Calculated properties

With PBEsol, we obtain for tetragonal GaBSb₂ (P-4m2) a lowest ω_opt(Γ) (< 0 if imaginary) of 68.86 1/cm, an orientation-averaged linear thermal expansion coefficient α_L(300 K) of 5.976 ppm/°C, a linear thermal expansion coefficient perpendicular to the c axis at room temperature of 5.280 ppm/°C, a linear thermal expansion coefficient parallel to the c axis at room temperature of 7.369 ppm/°C, an overall Grueneisen parameter (T = 300 K) of 0.817 and a molar heat capacity at constant pressure and 300 K of 87.80 J/(mol K).

Calculations on rhombohedral Ga₂NP (R3m) with PET-OMAD-S (machine-learned potential) yield a lowest ω_opt(Γ) (< 0 if imaginary) of 95.31 1/cm, an orientation-averaged linear thermal expansion coefficient α_L(300 K) of 6.642 ppm/°C, a linear thermal expansion coefficient perpendicular to the c axis at room temperature of 9.488 ppm/°C, a linear thermal expansion coefficient parallel to the c axis at room temperature of 0.950 ppm/°C, an overall Grueneisen parameter (T = 300 K) of 0.971 and a molar heat capacity at constant pressure and 300 K of 82.72 J/(mol K).

With PET-OMAD-S (machine-learned potential), we obtain for L10 PtZn (P4/mmm) (at 7.5 GPa) a lowest ω_opt(Γ) (< 0 if imaginary) of 173.9 1/cm, an orientation-averaged linear thermal expansion coefficient α_L(300 K) of 10.45 ppm/°C, an overall Grueneisen parameter (T = 300 K) of 2.402, a molar heat capacity at constant pressure and 300 K of 48.60 J/(mol K) and an entropy at 298.15 K of 71.46 J/(mol K).

In experiments on YB2 (P6/mmm), the linear thermal expansion coefficient is 8.5 10⁻⁶/K (along c, 300 to 900 K), the linear thermal expansion coefficient is 9.4 10⁻⁶/K (in the basal plane, 300 to 900 K) and the linear thermal expansion coefficient is 8.5 10⁻⁶/K (AlB2 type, along c, 293 to 873 K). With PBEsol, we obtain for AlB2-type yttrium diboride (YB2) a lowest ω_opt(Γ) (< 0 if imaginary) of 356.8 1/cm, an orientation-averaged linear thermal expansion coefficient α_L(300 K) of 5.924 ppm/°C, a linear thermal expansion coefficient perpendicular to the c axis at room temperature of 5.182 ppm/°C, a linear thermal expansion coefficient parallel to the c axis at room temperature of 7.408 ppm/°C, an overall Grueneisen parameter (T = 300 K) of 1.207 and a molar heat capacity at constant pressure and 300 K of 54.78 J/(mol K).

Calculations on ThCr2Si2-type LaCo₂Si₂ (I4/mmm) with PBEsol yield a lowest ω_opt(Γ) (< 0 if imaginary) of 155.7 1/cm, an orientation-averaged linear thermal expansion coefficient α_L(300 K) of 8.755 ppm/°C, an overall Grueneisen parameter (T = 300 K) of 1.411, a molar heat capacity at constant pressure and 300 K of 114.35 J/(mol K) and an entropy at 298.15 K of 133.85 J/(mol K).

In the lab, CdF2 (Fm-3m) shows a linear thermal expansion coefficient of 21 10⁻⁶/K (fluorite, 298 K), a Grüneisen parameter of 2.447 (fluorite, 295 K), a heat capacity of 66.9 J/(mol K) (298.15 K) and a standard entropy of 77.4 J/(mol K) (single crystal, 298 K). Calculations on fluorite CdF2 (Fm-3m) with PET-OMAD-S (machine-learned potential) yield a lowest ω_opt(Γ) (< 0 if imaginary) of 217.8 1/cm, an orientation-averaged linear thermal expansion coefficient α_L(300 K) of 18.91 ppm/°C, an overall Grueneisen parameter (T = 300 K) of 2.107, a molar heat capacity at constant pressure and 300 K of 69.96 J/(mol K) and an entropy at 298.15 K of 85.62 J/(mol K).

Calculations on tetragonal niobium monophosphide (NbP) (I4₁md) (at 12 GPa) with PET-OMAD-S (machine-learned potential) yield a lowest ω_opt(Γ) (< 0 if imaginary) of 185.8 1/cm, an orientation-averaged linear thermal expansion coefficient α_L(300 K) of 5.741 ppm/°C, an overall Grueneisen parameter (T = 300 K) of 1.657, a molar heat capacity at constant pressure and 300 K of 42.30 J/(mol K) and an entropy at 298.15 K of 41.14 J/(mol K).

With PET-OMAD-S (machine-learned potential), we obtain for trigonal CaBGeH (P3m1) a lowest ω_opt(Γ) (< 0 if imaginary) of 204.7 1/cm, an orientation-averaged linear thermal expansion coefficient α_L(300 K) of 6.889 ppm/°C, a linear thermal expansion coefficient perpendicular to the c axis at room temperature of 21.34 ppm/°C, a linear thermal expansion coefficient parallel to the c axis at room temperature of -22.01 ppm/°C, an overall Grueneisen parameter (T = 300 K) of 0.775 and a molar heat capacity at constant pressure and 300 K of 64.52 J/(mol K).

In experiments on PbF2 (Fm-3m), the linear thermal expansion coefficient is 28.5 10⁻⁶/K (300 K), the Grüneisen parameter is 2.08 (fluorite, thermal expansion data), the heat capacity is 74.27 J/(mol K) (beta, 298.15 K) and the standard entropy is 114.4 J/(mol K) (β, 298.15 K). Calculations on beta-lead difluoride (PbF2) with PBE yield a lowest ω_opt(Γ) (< 0 if imaginary) of 98.46 1/cm, an orientation-averaged linear thermal expansion coefficient α_L(300 K) of 32.79 ppm/°C, an overall Grueneisen parameter (T = 300 K) of 3.024, a molar heat capacity at constant pressure and 300 K of 77.58 J/(mol K) and an entropy at 298.15 K of 115.74 J/(mol K).

In the lab, BaMoO4 (I41/a) shows a linear thermal expansion coefficient of 8.53 10⁻⁶/K (powder, 298 to 1273 K, high-temperature X-ray diffraction), a heat capacity of 118.4 J/(mol K) (298.15 K, low-temperature calorimetry) and a standard entropy of 144.3 J/(mol K) (298 K). Calculations on scheelite-type barium molybdate(VI) (BaMoO4) (I4₁/a) with PBEsol yield a lowest ω_opt(Γ) (< 0 if imaginary) of 74.27 1/cm, an orientation-averaged linear thermal expansion coefficient α_L(300 K) of 12.44 ppm/°C, an overall Grueneisen parameter (T = 300 K) of 1.194, a molar heat capacity at constant pressure and 300 K of 118.20 J/(mol K) and an entropy at 298.15 K of 151.02 J/(mol K).

Calculations on Ga2AlP2As (I-4m2) with PBEsol yield a lowest ω_opt(Γ) (< 0 if imaginary) of 80.62 1/cm, a ⟨ε_∞⟩ of 10.68, an orientation-averaged linear thermal expansion coefficient α_L(300 K) of 4.626 ppm/°C, an overall Grueneisen parameter (T = 300 K) of 0.641, a molar heat capacity at constant pressure and 300 K of 132.00 J/(mol K) and an entropy at 298.15 K of 161.22 J/(mol K).

With PBEsol, we obtain for Ruddlesden-Popper Ba₂ZrO₄ a lowest ω_opt(Γ) (< 0 if imaginary) of 77.90 1/cm, an orientation-averaged linear thermal expansion coefficient α_L(300 K) of 11.80 ppm/°C, an overall Grueneisen parameter (T = 300 K) of 1.950, a molar heat capacity at constant pressure and 300 K of 153.93 J/(mol K) and an entropy at 298.15 K of 206.50 J/(mol K).

Measurements on TiS (P63/mmc) find a heat capacity of 11.495 cal/(mol K) (298 K). With PET-OMAD-S (machine-learned potential), we obtain for TiS (P63/mmc) a lowest ω_opt(Γ) (< 0 if imaginary) of 238.3 1/cm, an orientation-averaged linear thermal expansion coefficient α_L(300 K) of 11.54 ppm/°C, a linear thermal expansion coefficient perpendicular to the c axis at room temperature of 17.27 ppm/°C, a linear thermal expansion coefficient parallel to the c axis at room temperature of 0.082 ppm/°C, an overall Grueneisen parameter (T = 300 K) of 1.859 and a molar heat capacity at constant pressure and 300 K of 44.04 J/(mol K).

Calculations on rhombohedral copper indium disulfide (CuInS2) (R-3m) with PBEsol yield a lowest ω_opt(Γ) (< 0 if imaginary) of 72.17 1/cm, an orientation-averaged linear thermal expansion coefficient α_L(300 K) of 2.900 ppm/°C, a linear thermal expansion coefficient perpendicular to the c axis at room temperature of 3.776 ppm/°C, a linear thermal expansion coefficient parallel to the c axis at room temperature of 1.148 ppm/°C, an overall Grueneisen parameter (T = 300 K) of 0.288 and a molar heat capacity at constant pressure and 300 K of 91.12 J/(mol K).

As measured, MoB2 (AlB2 type, P6/mmm) at ambient pressure has a linear thermal expansion coefficient of 7.7 10⁻⁶/K. Calculations on α-MoB2 (P6/mmm) (at 15 GPa) with PBEsol yield a lowest ω_opt(Γ) (< 0 if imaginary) of 328.6 1/cm, an orientation-averaged linear thermal expansion coefficient α_L(300 K) of 7.779 ppm/°C, an overall Grueneisen parameter (T = 300 K) of 2.678, a molar heat capacity at constant pressure and 300 K of 50.16 J/(mol K) and an entropy at 298.15 K of 49.65 J/(mol K).

With PBEsol, we obtain for tetragonal barium trisulfide (BaS3) (P-42₁m) a lowest ω_opt(Γ) (< 0 if imaginary) of 78.63 1/cm, an orientation-averaged linear thermal expansion coefficient α_L(300 K) of 20.20 ppm/°C, an overall Grueneisen parameter (T = 300 K) of 1.547, a molar heat capacity at constant pressure and 300 K of 93.76 J/(mol K) and an entropy at 298.15 K of 133.68 J/(mol K).

Calculations on AlBNSb (R3m) with PBEsol yield a lowest ω_opt(Γ) (< 0 if imaginary) of 81.87 1/cm, an orientation-averaged linear thermal expansion coefficient α_L(300 K) of 5.197 ppm/°C, a linear thermal expansion coefficient perpendicular to the c axis at room temperature of 5.115 ppm/°C, a linear thermal expansion coefficient parallel to the c axis at room temperature of 5.363 ppm/°C, an overall Grueneisen parameter (T = 300 K) of 0.846 and a molar heat capacity at constant pressure and 300 K of 74.12 J/(mol K).

With PET-OMAD-S (machine-learned potential), we obtain for tetragonal CuAuSn (I4/mmm) a lowest ω_opt(Γ) (< 0 if imaginary) of 34.36 1/cm, an orientation-averaged linear thermal expansion coefficient α_L(300 K) of 19.52 ppm/°C, an overall Grueneisen parameter (T = 300 K) of 2.605, a molar heat capacity at constant pressure and 300 K of 76.32 J/(mol K) and an entropy at 298.15 K of 137.73 J/(mol K).

Experimentally, Ru (P63/mmc) at ambient pressure has a linear thermal expansion coefficient of 6.4 10⁻⁶/K (298 K) and a linear thermal expansion coefficient of 8.6 10⁻⁶/K (along c, 293 K). Experimentally, Ru (hcp, P63/mmc) at ambient pressure has a linear thermal expansion coefficient of 6.7 10⁻⁶/K (in the basal plane, 300 K) and a heat capacity of 24.1 J/(mol K) (at 0 or 20 C, source inconsistent). With PBEsol, we obtain for elemental ruthenium (Ru) (at 3 GPa) a lowest ω_opt(Γ) (< 0 if imaginary) of 198.8 1/cm, an orientation-averaged linear thermal expansion coefficient α_L(300 K) of 5.502 ppm/°C, a linear thermal expansion coefficient perpendicular to the c axis at room temperature of 4.941 ppm/°C, a linear thermal expansion coefficient parallel to the c axis at room temperature of 6.623 ppm/°C, an overall Grueneisen parameter (T = 300 K) of 2.033 and a molar heat capacity at constant pressure and 300 K of 23.68 J/(mol K).

Calculations on trigonal calcium magnesium nitride (CaMg2N2) (P-3m1) with PBEsol yield a lowest ω_opt(Γ) (< 0 if imaginary) of 184.4 1/cm, an orientation-averaged linear thermal expansion coefficient α_L(300 K) of 11.66 ppm/°C, a linear thermal expansion coefficient perpendicular to the c axis at room temperature of 8.431 ppm/°C, a linear thermal expansion coefficient parallel to the c axis at room temperature of 18.11 ppm/°C, an overall Grueneisen parameter (T = 300 K) of 1.491 and a molar heat capacity at constant pressure and 300 K of 99.95 J/(mol K).

When GeTe (R3m) at ambient pressure is measured, the linear thermal expansion coefficient is 23 10⁻⁶/K (298 K) and the heat capacity is 12.394 cal/(mol K) (298 K). When GeTe (trigonal, R3m) at ambient pressure is measured, the standard entropy is 91 J/(mol K). With PBEsol, we obtain for rhombohedral germanium(II) telluride (GeTe) (at 4.5 GPa) a lowest ω_opt(Γ) (< 0 if imaginary) of 62.10 1/cm, an orientation-averaged linear thermal expansion coefficient α_L(300 K) of 10.14 ppm/°C, a linear thermal expansion coefficient perpendicular to the c axis at room temperature of 12.57 ppm/°C, an overall Grueneisen parameter (T = 300 K) of 1.231, a molar heat capacity at constant pressure and 300 K of 49.10 J/(mol K) and an entropy at 298.15 K of 84.24 J/(mol K).

Calculations on HfPd2Li (Fm-3m) with PBEsol yield a lowest ω_opt(Γ) (< 0 if imaginary) of 123.8 1/cm, an orientation-averaged linear thermal expansion coefficient α_L(300 K) of 9.549 ppm/°C, an overall Grueneisen parameter (T = 300 K) of 1.519, a molar heat capacity at constant pressure and 300 K of 95.04 J/(mol K) and an entropy at 298.15 K of 150.44 J/(mol K).

With PBEsol, we obtain for full-Heusler ScPd₂Sn a lowest ω_opt(Γ) (< 0 if imaginary) of 79.89 1/cm, an orientation-averaged linear thermal expansion coefficient α_L(300 K) of 15.10 ppm/°C, an overall Grueneisen parameter (T = 300 K) of 2.727, a molar heat capacity at constant pressure and 300 K of 101.08 J/(mol K) and an entropy at 298.15 K of 167.04 J/(mol K).

Experimentally, TiAl3 (I4/mmm) has a linear thermal expansion coefficient of 14 10⁻⁶/K, a linear thermal expansion coefficient of 10.65 10⁻⁶/K (293 to 1143 K), a linear thermal expansion coefficient of 13.5 10⁻⁶/K and a heat capacity of 98.38 J/(mol K) (298 K). Calculations on D022 titanium trialuminide (TiAl3) with PET-OMAD-S (machine-learned potential) yield a lowest ω_opt(Γ) (< 0 if imaginary) of 200.5 1/cm, an orientation-averaged linear thermal expansion coefficient α_L(300 K) of 13.33 ppm/°C, a linear thermal expansion coefficient perpendicular to the c axis at room temperature of 11.47 ppm/°C, a linear thermal expansion coefficient parallel to the c axis at room temperature of 17.04 ppm/°C, an overall Grueneisen parameter (T = 300 K) of 1.708 and a molar heat capacity at constant pressure and 300 K of 89.96 J/(mol K).